Simulation summary

At the hybrid DFT (HSE06) level, GaHg2CuTe4 (I-42m) shows a calculated direct band gap of 0.59 eV, a calculated fundamental gap including spin–orbit effects of 0.31 eV and a calculated direct band gap with SOC of 0.31 eV.

At the DFT (r2SCAN) level, OsNa2F7 (Pnna) shows a calculated direct band gap of 0.59 eV.

At the hybrid DFT (HSE06) level, ErNdK2Te4 (P2/m) (remark: 4f levels left out) shows a calculated direct band gap of 1.86 eV, a calculated fundamental gap including spin–orbit effects of 1.56 eV and a calculated direct band gap with SOC of 1.56 eV.

At the hybrid DFT (HSE06) level, GaNaGe (P63/mmc) shows a calculated direct band gap of 0.99 eV and a calculated fundamental gap including spin–orbit effects of 0.62 eV.

According to hybrid DFT (HSE06), Sm(HCO2)3 (samarium triformate) (R3m) (remark: 4f levels left out) has a calculated direct band gap of 5.97 eV.

According to hybrid DFT (HSE06), VNbMg2O6 (R3) has a calculated direct band gap of 2.95 eV.

At the mBJ level, Sm2O3 (samarium(III) oxide) (C2/m) (at the r2SCAN geometry) (remark: 4f levels left out) shows a calculated direct band gap of 5.41 eV. In the lab, Sm2O3 (B-form, C2/m) shows an optical gap of 5.04 eV (film, 298 K, UV absorption edge).

According to hybrid DFT (HSE06), CsI3 (caesium triiodide) (Pnma) has a calculated direct band gap of 2.76 eV, a calculated fundamental gap including spin–orbit effects of 2.48 eV and a calculated direct band gap with SOC of 2.50 eV. When it is measured, the band gap is 1.79 eV (single crystal).

At the hybrid DFT (HSE06) level, UNa2Br6 (P-31m) shows a calculated direct band gap of 3.11 eV.

At the hybrid DFT (HSE06) level, NaIO3 (Pnma) shows a calculated direct band gap of 5.36 eV.

At the hybrid DFT (HSE06) level, C6H9ClN2O6P2 (P-1) shows a calculated direct band gap of 3.38 eV and a calculated fundamental gap including spin–orbit effects of 3.36 eV.

At the hybrid DFT (HSE06) level, Sr8Co3N8 (C2/m) shows a calculated direct band gap of 1.42 eV.